Calculated properties

Calculations on Ag2HgGeTe3Se (space group Cm) with HSE06 yield a theoretical E$_g$ (direct) of 0.52 eV.
With HSE06, we obtain for tetragonal TlSe a theoretical E$_g$ (direct) of 1.07 eV, a bandgap calculated with spin–orbit coupling (SOC) of 0.44 eV and a theoretical direct band gap with SOC of 0.90 eV. Experiment gives it a smallest direct gap of 1.05 eV (along c, polarised optical measurement) and a band gap of 0.74 eV (298 K).
Calculations on Ni$_2$PbGeO$_6$ (space group R3, rhombohedral) with r2SCAN+U yield a theoretical E$_g$ (direct) of 0.82 eV and a bandgap calculated with spin–orbit coupling (SOC) of 0.79 eV.
Calculations on TaO$_5$N (space group Cmce, orthorhombic) with r2SCAN+rVV10 yield a theoretical E$_g$ (direct) of 2.99 eV.